Calculated properties

At the r2SCAN with HSE06 band edges level, α-Ga$_2$O$_3$(11$\bar{2}$0) with a Fe$_3$Ga overlayer (remark: this method failed its lab check) shows a Schottky barrier height for electrons of 1.25 eV and a Schottky barrier height for holes of 3.37 eV. At the DFT-r2SCAN level, AuSb2 (Pa-3) shows a ΔV$_{ZP}$/V$_{static}$ of 0.28 % of volume, an equilibrium volume at 300 K of 25.71 A^3/atom, a theoretical density at a temperature of 300 K of 9.48 g/cc, a static bulk modulus of 81 GPa, a bulk modulus (0 K) of 80 GPa and a bulk modulus (300 K) of 77 GPa. As measured, it has a volume of 24.60 Å³/atom (diffraction) and a density of 9.98 g/cm³ (aurostibite, synthetic).